Computed values

Task: estimate the r²SCAN+rVV10 result for C13H15ClO in P-1, #2.
Answer: electron mass (at 19° from [111]) 3.2 m_e, electron mass (at 7° from [01−1]) 5.3 m_e and electron mass (at 20° from a) 42 m_e

Task: estimate the HSE06 hybrid DFT result for LiBeSb in P6_3mc, #186.
Answer: formation energy -0.34 eV per atom

Experiment gives ZnP2O6 (phase not stated) a formation enthalpy of -497.9 kcal/mol (single crystal, 298.15 K).
Q: What does r2SCAN meta-GGA give for alpha-ZnP2O6?
A: The formation energy is -2.22 eV per atom.

In the lab, C12H10Hg (P21/c) shows a volume of 10.42 Å³/atom (120 K, diffraction).
Q: What does r²SCAN+rVV10 give for C12H10Hg in P2_1/c, #14?
A: The volume is 9.9 Å³ per atom.

Q: What does r2SCAN meta-GGA give for Ta2ReAu in P4/nmm, #129?
A: The bulk modulus is 251 GPa.

Q: What does HSE06 + spin-orbit coupling give for holes in Rb4H4Te2O10·10H2O in P-1, #2 (remark: The holes are so heavy that they may hop rather than move in bands, which the calculation assumes)?
A: The Seebeck coefficient at 300 K (doping 1e+18 per cm³) is 751 μV/K, the Seebeck coefficient at 300 K (doping 1e+19 per cm³) is 552 μV/K, the Seebeck coefficient at 300 K (doping 1e+20 per cm³) is 354 μV/K and the Seebeck coefficient at 300 K (doping 1e+21 per cm³) is 155 μV/K.

Q: What does HSE06 + spin-orbit coupling give for electrons in Bi2MgSe4 in R-3m, #166?
A: The highest power factor over relaxation time (300 K) is 1.9 ×10¹⁰ W/(m K² s), the highest power factor over relaxation time (600 K) is 5.3 ×10¹⁰ W/(m K² s) and the highest power factor over relaxation time (900 K) is 12 ×10¹⁰ W/(m K² s).

Task: estimate the r²SCAN+rVV10 result for Hg3TaSe2F6 in C2/m.
Answer: hole mass (along b) 1.2 m_e, hole mass (at 3° from the normal to the bc plane) 1.8 m_e and hole mass (at 3° from c) 4.3 m_e

Q: What does HSE06+D3(BJ) give for W3MoS4Te4 in P3m1, #156 (biaxial ε∥ = -3%, (0001) plane)?
A: The theoretical band gap is 0.00 eV.

Task: estimate the r²SCAN+rVV10 result for glassy In22Ga9.2Sn7.3O61.5 (remark: a learned potential made the glass).
Answer: density 6.521 g/cm³, Young's modulus 119.973 GPa, mean coordination of the cations 5.493, mean bond length 2.088 Å and formation energy -1.833 eV/atom

Q: What does PET-OMAD-S (machine-learned potential) give for TaMoAsBi in Imm2, #44 (remark: doubtful: it relaxed to a cell whose proportions differ from the given one's by over 8%)?
A: The volume is 19.4 Å³ per atom.

Q: What does r²SCAN+rVV10 give for WMoTe2S2 in Pmma, #51?
A: The net magnetic moment is 0.00 μB per atom.

Task: estimate the r2SCAN meta-GGA result for Y2TaRu5B2 in P4/mbm.
Answer: field gradient Vzz (Y) 11.0 ×10²¹ V/m², field gradient's asymmetry (Y) 0.32, field gradient Vzz (Ta) -11.9 ×10²¹ V/m², field gradient's asymmetry (Ta) 0.00, quadrupole coupling size (Ta) 911 MHz and highest NQR line (Ta) 195 MHz

Task: estimate the HSE06 hybrid DFT result for AgAl3Bi2Se2 in P-4m2, #115 (pressure: 1 GPa).
Answer: volume 27.8 Å³ per atom

Q: What does Hartree-Fock give for Ga4SnSb2Te in I-42m (at 8 GPa)?
A: The theoretical band gap is 6.07 eV.

Task: estimate the r²SCAN + spin-orbit coupling result for double perovskite Cs2BiCuCl6.
Answer: valence spin splitting 0.00 meV, valence spin splitting coefficient α 0.00 eV Å, conduction spin splitting 0.00 meV and conduction spin splitting coefficient α 0.00 eV Å

Task: estimate the r²SCAN+U+rVV10 result for VNICl3 in P-1, #2.
Answer: volume 25.8 Å³ per atom

Q: What does r²SCAN+rVV10 give for BiNiSe in P3m1, #156?
A: The states at the Fermi level per eV per atom of its element (Bi 6s) is 0.022, the states at the Fermi level per eV per atom of its element (Bi 6p) is 0.31, the states at the Fermi level per eV per atom of its element (Ni 3d) is 0.40 and the states at the Fermi level per eV per atom of its element (Se 4p) is 0.47.

Task: estimate the r²SCAN + spin-orbit coupling result for Hf4FeCo2 in R-3m, #166.
Answer: orbital moments (spins along a, Co) 0.043 μB

Task: estimate the r²SCAN+rVV10 result for KBiTe2 in R-3m, #166.
Answer: electron mass (in the ab plane) 0.13 m_e and electron mass (along c) 1.4 m_e

Q: What does r²SCAN+rVV10 give for LaMnSe3 in P2_1/c, #14?
A: The energy above hull is 105 meV/atom, the cohesive energy is 4.65 eV/atom and the density is 5.40 g/cm³.

Task: estimate the r2SCAN meta-GGA result for In3GaAlSb5 in Cm, #8.
Answer: formation energy -0.24 eV per atom

Task: estimate the r2SCAN meta-GGA result for Y3MgPd2 in P4/mmm, #123.
Answer: shear modulus 22.7 GPa, Young's modulus 60.5 GPa, Poisson ratio 0.33, density 5.91 g/cm³, hydrostatic bulk modulus 53.8 GPa and universal anisotropy index 2.2

Task: estimate the r2SCAN meta-GGA result for Sc2Ru3Zn in R-3m, #166.
Answer: field gradient Vzz (Sc) -0.90 ×10²¹ V/m², field gradient's asymmetry (Sc) 0.00, quadrupole coupling size (Sc) 4.80 MHz, highest NQR line (Sc) 1.03 MHz, field gradient Vzz (Ru) -4.88 ×10²¹ V/m² and field gradient's asymmetry (Ru) 0.75

Task: estimate the r2SCAN meta-GGA result for Ta2InB in P6_3/mmc, #194.
Answer: nearest neighbours (Ta–B) 2.23 Å and nearest neighbours (Ta–In) 3.03 Å

Q: What does r²SCAN + spin-orbit coupling give for KAgHfSeS2 in P2_1/m, #11?
A: The valence spin splitting is 0.00 meV, the valence spin splitting coefficient α is 0.00 eV Å, the conduction spin splitting is 0.00 meV and the conduction spin splitting coefficient α is 0.00 eV Å.

Task: estimate the r2SCAN meta-GGA result for Zr3PtP in Cmcm, #63.
Answer: mean Bader charge (Zr) 1.48 e, mean Bader charge (Pt) -2.42 e and mean Bader charge (P) -2.01 e

Task: estimate the HSE06 hybrid DFT result for ScRhGe in P-62m, #189 (remark: doubtful: it includes the strain energy of another functional's geometry).
Answer: formation energy -1.18 eV per atom

Experimentally, HgO (montroydite, Pnma) has a density of 11.2 g/cm³ (synthetic).
Q: What does DFT (PBEsol) give for HgO in P6_3mc, #186?
A: The density is 10.48 g/cm³, the mean distance to the nearest neighbour is 2.229 Å, the lattice constant a is 3.827 Å, the lattice constant c is 5.409 Å and the shortest distance from Hg to another atom is 2.229 Å.

Task: estimate the PBEsol+DMFT result for Ni4Al in I4/m, #87.
Answer: largest lasting moment of a d shell in the paramagnet 0.156 μB, largest instantaneous moment of a d shell 1.002 μB and mass enhancement of the quasiparticles 1.694

Q: What does r2SCAN meta-GGA give for SrPtIn2 in Cmcm, #63?
A: The formation energy is -0.80 eV per atom.

Q: What does r²SCAN+U give for Tl2AgUBr8 in P2/m, #10?
A: The field gradient Vzz (Tl) is 12.7 ×10²¹ V/m², the field gradient's asymmetry (Tl) is 0.12, the field gradient Vzz (Ag) is -14.8 ×10²¹ V/m² and the field gradient's asymmetry (Ag) is 0.15.